rhombohedral MgScAlO4 (R3m, No. 160) (temperature: 300) was studied in Boltzmann equation in PET-MAD, on a structure that the potential relaxed and DFT didn't, where its average phonon thermal conductivity at room temperature from Boltzmann transport with an ML potential equals 18.81 W m⁻¹ K⁻¹, its maximum directional lattice thermal conductivity κ_lat at room temperature (BTE with MLIP force constants) equals 20.42 W m⁻¹ K⁻¹, its smallest principal value of the MLIP-based BTE lattice thermal conductivity tensor at room temperature equals 15.59 W m⁻¹ K⁻¹, its κ_L,max/κ_L,min at room temperature (MLIP, BTE) equals 1.31, its Tr(κ_L)/3 of the isotope-pure crystal at room temperature from the phonon Boltzmann equation with an ML interatomic potential equals 18.93 W m⁻¹ K⁻¹ and its phonon ⟨Γ/ω⟩ at room temperature (MLIP, BTE) equals 1.7 %. Experiment gives MgScAlO4 (R-3m) a thermal conductivity of 4.2 W/(m K) (295 K, laser flash).
Within Boltzmann equation in PET-MAD, on a structure that the potential relaxed and DFT didn't, trigonal La4Ge2TeI2 (P-3m1, No. 164) (temperature: 300) is found to have an average phonon thermal conductivity at room temperature from Boltzmann transport with an ML potential of 2.59 W m⁻¹ K⁻¹, a maximum directional lattice thermal conductivity κ_lat at room temperature (BTE with MLIP force constants) of 3.78 W m⁻¹ K⁻¹, a smallest principal value of the MLIP-based BTE lattice thermal conductivity tensor at room temperature of 0.23 W m⁻¹ K⁻¹, a κ_L,max/κ_L,min at room temperature (MLIP, BTE) of 16.67, a Tr(κ_L)/3 of the isotope-pure crystal at room temperature from the phonon Boltzmann equation with an ML interatomic potential of 2.63 W m⁻¹ K⁻¹ and a phonon ⟨Γ/ω⟩ at room temperature (MLIP, BTE) of 1.1 %.
Within Boltzmann equation in PET-MAD, on a structure that the potential relaxed and DFT didn't, monoclinic barium orthotellurate (Ba3TeO6) (P2_1/c, No. 14) (temperature: 300) is found to have an average phonon thermal conductivity at room temperature from Boltzmann transport with an ML potential of 0.82 W m⁻¹ K⁻¹, a maximum directional lattice thermal conductivity κ_lat at room temperature (BTE with MLIP force constants) of 0.96 W m⁻¹ K⁻¹, a smallest principal value of the MLIP-based BTE lattice thermal conductivity tensor at room temperature of 0.72 W m⁻¹ K⁻¹, a κ_L,max/κ_L,min at room temperature (MLIP, BTE) of 1.34, a Tr(κ_L)/3 of the isotope-pure crystal at room temperature from the phonon Boltzmann equation with an ML interatomic potential of 0.82 W m⁻¹ K⁻¹ and a phonon ⟨Γ/ω⟩ at room temperature (MLIP, BTE) of 3.6 %.
hexagonal NaNbS2 (P6_3/mmc, No. 194) (temperature: 300) was studied in Boltzmann equation in PET-MAD, on a structure that the potential relaxed and DFT didn't, where its average phonon thermal conductivity at room temperature from Boltzmann transport with an ML potential equals 14.56 W m⁻¹ K⁻¹, its maximum directional lattice thermal conductivity κ_lat at room temperature (BTE with MLIP force constants) equals 19.33 W m⁻¹ K⁻¹, its smallest principal value of the MLIP-based BTE lattice thermal conductivity tensor at room temperature equals 5.03 W m⁻¹ K⁻¹, its κ_L,max/κ_L,min at room temperature (MLIP, BTE) equals 3.84, its Tr(κ_L)/3 of the isotope-pure crystal at room temperature from the phonon Boltzmann equation with an ML interatomic potential equals 14.62 W m⁻¹ K⁻¹ and its phonon ⟨Γ/ω⟩ at room temperature (MLIP, BTE) equals 0.9 %.